DFT-r2SCAN gives ZrMnSi (space group P4/nmm) an energy above hull of 45 meV/atom, a cohesive energy of 5.25 eV/atom, a states at Fermi level of 0.50 per eV per atom, an unenhanced Sommerfeld coefficient of 3.54 mJ/(mol K²) and a density of 5.94 g/cm³. DFT-r2SCAN predicts that PdCu4Al2 (space group I4/mmm) has an energy above hull of 48 meV/atom, a cohesive energy of 4.17 eV/atom, a states at Fermi level of 0.29 per eV per atom, an unenhanced Sommerfeld coefficient of 4.83 mJ/(mol K²) and a density of 7.78 g/cm³. DFT-r2SCAN predicts that ordered La2ZnIn0.5Al0.5 (space group R-3m) has an energy above hull of 37 meV/atom, a cohesive energy of 3.50 eV/atom, a states at Fermi level of 1.03 per eV per atom, an unenhanced Sommerfeld coefficient of 9.68 mJ/(mol K²) and a density of 6.09 g/cm³. PBEsol+DMFT predicts that NiAs-type TiTe (space group P63/mmc) (at 3 GPa) has an electronic heat capacity coefficient γ of 5.340 mJ/(mol K²). DFT-r2SCAN predicts that Sc3Hf3TiN8 (space group R-3m) has an energy above hull of 47 meV/atom, a cohesive energy of 6.92 eV/atom, a states at Fermi level of 0.11 per eV per atom, an unenhanced Sommerfeld coefficient of 4.1 mJ/(mol K²), a density of 7.77 g/cm³ and a formation energy with spin-orbit coupling of -1.971 eV/atom. DFT-r2SCAN predicts that NaEuTl2 (space group Fm-3m) has an energy above hull of 0.0 meV/atom, a cohesive energy of 2.22 eV/atom, a states at Fermi level of 0.56 per eV per atom, an unenhanced Sommerfeld coefficient of 5.24 mJ/(mol K²), a density of 8.54 g/cm³ and a formation energy with spin-orbit coupling of -0.411 eV/atom. PBEsol+DMFT gives a (1 0 0)-oriented surface of YMnVSi2 (space group I-4m2) (film 3.8 angstroms in thickness) an electronic heat capacity coefficient γ of 35.020 mJ/(mol K²). DFT-r2SCAN predicts that Y3SnN (space group Cmcm) has an energy above hull of 77 meV/atom, a cohesive energy of 5.25 eV/atom, a states at Fermi level of 0.55 per eV per atom, an unenhanced Sommerfeld coefficient of 6.45 mJ/(mol K²), a density of 5.85 g/cm³ and a formation energy with spin-orbit coupling of -1.170 eV/atom. DFT-r2SCAN gives BaPtInSn2 (space group Imm2) an energy above hull of 1 meV/atom, a cohesive energy of 4.06 eV/atom, a states at Fermi level of 0.41 per eV per atom, an unenhanced Sommerfeld coefficient of 4.90 mJ/(mol K²), a density of 8.39 g/cm³ and a formation energy with spin-orbit coupling of -0.723 eV/atom. r²SCAN, harmonic predicts that Ga2GeO5 (space group Pnnm) has a ratio of the lowest phonon gap's upper edge to its lower (1 if there is no gap) by r2SCAN of 1.04, a zero-point energy by r2SCAN of 75.5 meV per atom and a vibrational entropy at 298 K by r2SCAN of 140.8 J/(mol K). r²SCAN+rVV10 predicts that TiSnTe2 (space group R-3m) has an energy above hull of 140 meV/atom, a cohesive energy of 3.83 eV/atom, a states at Fermi level of 0.58 per eV per atom, an unenhanced Sommerfeld coefficient of 5.44 mJ/(mol K²), a density of 6.13 g/cm³ and a formation energy with spin-orbit coupling of -0.477 eV/atom. DFT-r2SCAN gives SrMg2Al9 (space group R-3m) an energy above hull of 54 meV/atom, a cohesive energy of 3.19 eV/atom, a states at Fermi level of 0.44 per eV per atom, an unenhanced Sommerfeld coefficient of 12.5 mJ/(mol K²) and a density of 2.69 g/cm³. PBEsol+DMFT predicts that Lu2CuN3 (space group Immm) (using the La2CuN3 cell parameters) has an electronic heat capacity coefficient γ of 7.038 mJ/(mol K²). r²SCAN+rVV10 predicts that TlHgAsS3 (space group Cmce) has an isochoric heat capacity (50 K) of 65.4 J/(mol K), an isochoric heat capacity (100 K) of 99.6 J/(mol K), an isochoric heat capacity (200 K) of 130.2 J/(mol K), an isochoric heat capacity (298 K) of 139.8 J/(mol K), an isochoric heat capacity (600 K) of 147.0 J/(mol K) and an isochoric heat capacity (1000 K) of 148.8 J/(mol K). DFT-r2SCAN predicts that Ca2SrO3 (space group P-3m1) has a lowest optical phonon at the zone centre (negative if imaginary) of 121.3 cm⁻¹, a mean linear thermal expansion coefficient at 300 K of 11.52 10⁻⁶/K, a thermal expansion coefficient across the c axis at 300 K of 11.60 10⁻⁶/K, a thermal expansion coefficient along the c axis at 300 K of 11.34 10⁻⁶/K, a mean Grüneisen parameter at 300 K of 1.562 and a heat capacity at constant pressure at 300 K of 130.92 J/(mol K). DFT-r2SCAN predicts that FeIrPd (space group P4/nmm) has an energy above hull of 61 meV/atom, a cohesive energy of 5.40 eV/atom, a states at Fermi level of 0.75 per eV per atom, an unenhanced Sommerfeld coefficient of 5.28 mJ/(mol K²), a density of 14.14 g/cm³ and a formation energy with spin-orbit coupling of -0.105 eV/atom. DFT-r2SCAN gives L21 AgAuZn2 an energy above hull of 0.0 meV/atom, a cohesive energy of 2.47 eV/atom, a states at Fermi level of 0.23 per eV per atom, an unenhanced Sommerfeld coefficient of 2.16 mJ/(mol K²), a density of 11.66 g/cm³ and a formation energy with spin-orbit coupling of -0.167 eV/atom. DFT-r2SCAN predicts that WB2 (space group Pmmn) has a lowest optical phonon at the zone centre (negative if imaginary) of 170.0 cm⁻¹, a mean linear thermal expansion coefficient at 300 K of 4.019 10⁻⁶/K, a mean Grüneisen parameter at 300 K of 1.381, a heat capacity at constant pressure at 300 K of 48.15 J/(mol K) and an entropy at 298.15 K of 40.80 J/(mol K). In the lab, WB2 (P63/mmc) shows a linear thermal expansion coefficient of 3.6 10⁻⁶/K (in the basal plane, 300 K, high-temperature X-ray powder diffraction). r²SCAN+rVV10 predicts that wurtzite InAs (space group P63mc) has a vibrational entropy (50 K) of 12.4 J/(mol K), a vibrational entropy (100 K) of 30.6 J/(mol K), a vibrational entropy (200 K) of 58.4 J/(mol K), a vibrational entropy (298 K) of 76.8 J/(mol K), a vibrational entropy (600 K) of 110.8 J/(mol K) and a vibrational entropy (1000 K) of 136.0 J/(mol K). Measurements on InAs (F-43m) find a standard entropy of 75.7 J/(mol K) (single crystal, 298 K). DFT-r2SCAN predicts that Ca6VN5 (space group P63/mcm) has a vibrational entropy (50 K) of 16 J/(mol K), a vibrational entropy (100 K) of 66 J/(mol K), a vibrational entropy (200 K) of 181 J/(mol K), a vibrational entropy (298 K) of 272 J/(mol K), a vibrational entropy (600 K) of 461 J/(mol K) and a vibrational entropy (1000 K) of 608 J/(mol K). DFT-r2SCAN predicts that SrThCu2Ge2 (space group P-3m1) has an energy above hull of 0.0 meV/atom, a cohesive energy of 4.52 eV/atom, a states at Fermi level of 0.24 per eV per atom, an unenhanced Sommerfeld coefficient of 3.36 mJ/(mol K²), a density of 7.45 g/cm³ and a formation energy with spin-orbit coupling of -0.638 eV/atom. DFT-r2SCAN predicts that MnRhGe (space group P-62m) has an energy above hull of 0.0 meV/atom, a cohesive energy of 4.71 eV/atom, a states at Fermi level of 0.27 per eV per atom, an unenhanced Sommerfeld coefficient of 1.92 mJ/(mol K²) and a density of 8.63 g/cm³. r²SCAN+rVV10 predicts that non-crystalline SbTe (atomic ratio Sb:Te = 44:56) (remark: a learned potential made the glass) has a vibrational entropy at 300 K of 6.10 k_B per atom and a zero-point energy of 16.7 meV/atom. DFT-r2SCAN gives Sc2TiGa9 (space group P4/mmm) an energy above hull of 20 meV/atom, a cohesive energy of 3.65 eV/atom, a states at Fermi level of 0.40 per eV per atom, an unenhanced Sommerfeld coefficient of 11.3 mJ/(mol K²) and a density of 6.46 g/cm³. DFT-r2SCAN gives Co3InSn5 (space group P6/mmm) an energy above hull of 147 meV/atom, a cohesive energy of 3.51 eV/atom, a states at Fermi level of 0.62 per eV per atom, an unenhanced Sommerfeld coefficient of 13.23 mJ/(mol K²), a density of 7.93 g/cm³ and a formation energy with spin-orbit coupling of 0.148 eV/atom. DFT-r2SCAN predicts that Sc6ZrIn (space group P4/mmm) has an energy above hull of 52 meV/atom, a cohesive energy of 4.17 eV/atom, a states at Fermi level of 0.87 per eV per atom, an unenhanced Sommerfeld coefficient of 16.48 mJ/(mol K²) and a density of 4.15 g/cm³. DFT-r2SCAN gives Y3Ga4Al2 (space group C2/m) an energy above hull of 18 meV/atom, a cohesive energy of 4.12 eV/atom, a states at Fermi level of 0.36 per eV per atom, an unenhanced Sommerfeld coefficient of 7.74 mJ/(mol K²) and a density of 5.21 g/cm³. r²SCAN, harmonic predicts that Ti5Ir (space group Cmmm) has a ratio of the lowest phonon gap's upper edge to its lower (1 if there is no gap) by r2SCAN of 1, a zero-point energy by r2SCAN of 32.3 meV per atom and a vibrational entropy at 298 K by r2SCAN of 192.6 J/(mol K). r²SCAN+rVV10 gives non-crystalline Al24.6Sr12.9Si4.2O58.2 (remark: a learned potential made the glass) a vibrational entropy at 300 K of 2.14 k_B per atom and a zero-point energy of 81.4 meV/atom. PBEsol+DMFT gives HfMo2VN4 (space group Cm) an electronic heat capacity coefficient γ of 5.816 mJ/(mol K²). r²SCAN with the coupling to phonons gives H-phase Ti2AlN a Sommerfeld coefficient γ in r2SCAN of 5.51 mJ/(mol K²). Experimentally, it has a Sommerfeld coefficient of 5.92 mJ/(mol K²) (MAX phase, low-temperature heat capacity). DFT-r2SCAN predicts that NiRuTe4 (space group P21/c) has an energy above hull of 49 meV/atom, a cohesive energy of 3.60 eV/atom, a states at Fermi level of 0.09 per eV per atom, an unenhanced Sommerfeld coefficient of 1.26 mJ/(mol K²), a density of 8.16 g/cm³ and a formation energy with spin-orbit coupling of -0.253 eV/atom.